{"formula": "tetragonal B2PSb", "sg": "P-4m2, No. 115", "case": "pressurized to 6 GPa", "xc": "rSCAN", "hole mass (harmonic mean over directions) [m_e]": 0.229}
{"formula": "trigonal GaYScN3", "sg": "P3m1, No. 156", "xc": "r²SCAN", "hole mass (harmonic mean over directions) [m_e]": 0.665}
{"formula": "hexagonal AuScC", "sg": "P63mc, No. 186", "xc": "GGA-PBEsol", "hole mass (harmonic mean over directions) [m_e]": 0.662, "shear modulus (Hill average) [GPa]": 52.86, "Young's modulus (Hill average) [GPa]": 140.0, "elastic constant C11 [GPa]": 219.7, "elastic constant C12 [GPa]": 139.1}
{"formula": "tetragonal SnTiPbBaO6", "sg": "P42/mmc, No. 131", "xc": "GGA-PBEsol", "remark": "doubtful", "hole mass (harmonic mean over directions) [m_e]": 0.944}
{"formula": "tetragonal TaYO4", "sg": "I-4m2, No. 119", "xc": "GGA-PBEsol", "hole mass (harmonic mean over directions) [m_e]": 2.885}
{"formula": "monoclinic FeAsS", "sg": "P21/c, No. 14", "case": "(100) biaxial strain, ε = -2%", "xc": "LDA", "remark": "doubtful", "hole mass (harmonic mean over directions) [m_e]": 0.872, "energy relative to the unstrained cell [meV/atom]": 16.93}
{"formula": "tetragonal BVO4", "sg": "I-4, No. 82", "case": "[110] axis strained by +1.6%, remaining dimensions unchanged", "xc": "GGA-PBEsol", "hole mass (harmonic mean over directions) [m_e]": 2.120, "energy relative to the unstrained cell [meV/atom]": 0.232, "uniaxial stress, positive in tension [GPa]": 0.589}
{"formula": "zinc-blende BP", "sg": "F-43m, No. 216", "case": "(110) biaxial strain, ε = +1.5%", "xc": "GGA-PBEsol", "hole mass (harmonic mean over directions) [m_e]": 0.282, "shear modulus (Hill average) [GPa]": 157.2, "Young's modulus (Hill average) [GPa]": 351.4, "energy relative to the unstrained cell [meV/atom]": 6.892, "mean in-plane stress, positive in tension [GPa]": 6.278, "expt.": "unstrained BP (F-43m): shear modulus = 136 GPa, Young's modulus = 362 GPa (polycrystal, nanoindentation)"}
{"formula": "raspite-type WPbO4", "case": "+1% uniaxial strain parallel to [100]", "xc": "GGA-PBE", "hole mass (harmonic mean over directions) [m_e]": 0.767, "energy relative to the unstrained cell [meV/atom]": 0.148, "uniaxial stress, positive in tension [GPa]": 0.467}
{"formula": "Na3As-type Na3Sb", "case": "(0001) biaxial strain, ε = +2%", "xc": "PBE+D3(BJ)", "hole mass (harmonic mean over directions) [m_e]": 0.182}
{"formula": "rock-salt BaTe", "sg": "Fm-3m, No. 225", "case": "[110] axis strained by +1.5%, remaining dimensions unchanged", "xc": "GGA-PBEsol", "hole mass (harmonic mean over directions) [m_e]": 0.368, "energy relative to the unstrained cell [meV/atom]": 1.434, "uniaxial stress, positive in tension [GPa]": 0.790}
{"formula": "2H-SnS2", "sg": "P-3m1, No. 164", "case": "(0001) biaxial strain, ε = -1%", "xc": "LDA", "hole mass (harmonic mean over directions) [m_e]": 0.656, "energy relative to the unstrained cell [meV/atom]": 2.155, "mean in-plane stress, positive in tension [GPa]": -1.629}
{"formula": "rhombohedral NaN3", "sg": "R-3m, No. 166", "xc": "r2SCAN+rVV10", "hole mass (harmonic mean over directions) [m_e]": 2.054}
{"formula": "tetragonal Al3InSb2As2", "sg": "P-4m2, No. 115", "xc": "PBE+D3(BJ)", "hole mass (harmonic mean over directions) [m_e]": 0.158}
{"formula": "ScAlIn2O6", "sg": "R3", "case": "-3% uniaxial strain along [0001]", "xc": "GGA-PBEsol", "remark": "doubtful", "hole mass (harmonic mean over directions) [m_e]": 2.932}
{"formula": "Li2ZrTeO6", "sg": "R3", "xc": "r²SCAN", "remark": "doubtful", "hole mass (harmonic mean over directions) [m_e]": 2.596}
{"formula": "monoclinic Al3GaIn2N6", "sg": "Cm, No. 8", "case": "(001) biaxial strain, ε = -0.75%", "xc": "GGA-PBEsol", "hole mass (harmonic mean over directions) [m_e]": 1.281, "energy relative to the unstrained cell [meV/atom]": 1.396, "mean in-plane stress, positive in tension [GPa]": -2.354}
{"formula": "trigonal YLaO3", "sg": "P-3m1, No. 164", "case": "m/n superlattice, m = 2, n = 2", "xc": "GGA-PBEsol", "remark": "doubtful", "hole mass (harmonic mean over directions) [m_e]": 3.399}
{"formula": "rhombohedral InScN2", "sg": "R-3m, No. 166", "xc": "PW91", "hole mass (harmonic mean over directions) [m_e]": 0.421}
{"formula": "Ge4S2SeTe", "sg": "Cm", "case": "+3% uniaxial strain along [001]", "xc": "GGA-PBE", "remark": "doubtful: the gap is so narrow that the bands may be inverted", "hole mass (harmonic mean over directions) [m_e]": 0.214}
{"formula": "monoclinic Zr3HfO8", "sg": "C2/m, No. 12", "case": "pressurized to 16 GPa", "xc": "LDA", "remark": "doubtful", "hole mass (harmonic mean over directions) [m_e]": 0.695}
{"formula": "Ga2InN3", "sg": "I-4m2", "xc": "GGA-PBEsol", "hole mass (harmonic mean over directions) [m_e]": 0.215, "shear modulus (Hill average) [GPa]": 81.62, "Young's modulus (Hill average) [GPa]": 210.6, "elastic constant C11 [GPa]": 303.8, "elastic constant C12 [GPa]": 60.82}
{"formula": "cubic Lu2ZnS4", "sg": "Fd-3m, No. 227", "xc": "GGA-PBE", "hole mass (harmonic mean over directions) [m_e]": 0.440}
{"formula": "orthorhombic ZnMgSSe", "sg": "Pmm2, No. 25", "case": "(010) biaxial strain, ε = +0.8%", "xc": "PW91", "hole mass (harmonic mean over directions) [m_e]": 0.420, "energy relative to the unstrained cell [meV/atom]": 0.889, "mean in-plane stress, positive in tension [GPa]": 0.717}
{"formula": "rhombohedral MgGeN2", "sg": "R-3m, No. 166", "case": "(0001) biaxial strain, ε = -1.5%", "xc": "GLLB-SC", "hole mass (harmonic mean over directions) [m_e]": 0.746}
{"formula": "trigonal BaSb2O6", "sg": "P-31m, No. 162", "xc": "GLLB-SC", "remark": "doubtful", "hole mass (harmonic mean over directions) [m_e]": 2.164}
{"formula": "tetragonal AgBaSF", "sg": "P4/nmm, No. 129", "xc": "LAK", "hole mass (harmonic mean over directions) [m_e]": 1.050}
{"formula": "trigonal AlBaGeH", "sg": "P3m1, No. 156", "xc": "GGA-PBEsol", "remark": "doubtful", "hole mass (harmonic mean over directions) [m_e]": 0.546}
{"formula": "tetragonal Zn4GeSiO8", "sg": "I-4, No. 82", "case": "strained +1.2% in shear between [001] and [100]", "xc": "LDA", "hole mass (harmonic mean over directions) [m_e]": 3.522, "energy relative to the unstrained cell [meV/atom]": 0.304, "shear stress [GPa]": 0.726}
{"formula": "rhombohedral YNaSe2", "sg": "R-3m, No. 166", "xc": "GGA-PBEsol", "hole mass (harmonic mean over directions) [m_e]": 0.413, "shear modulus (Hill average) [GPa]": 26.63, "Young's modulus (Hill average) [GPa]": 65.83, "elastic constant C11 [GPa]": 92.10, "elastic constant C12 [GPa]": 24.36}
{"formula": "monoclinic WNiO4", "sg": "P2/c, No. 13", "case": "+1.5% uniaxial strain parallel to [001]", "xc": "r²SCAN", "remark": "doubtful", "hole mass (harmonic mean over directions) [m_e]": 1.571}
{"formula": "tetragonal NbAsO5", "sg": "P4/nmm, No. 129", "case": "[110] axis strained by +2%, remaining dimensions unchanged", "xc": "GGA-PBE", "remark": "doubtful", "hole mass (harmonic mean over directions) [m_e]": 2.109}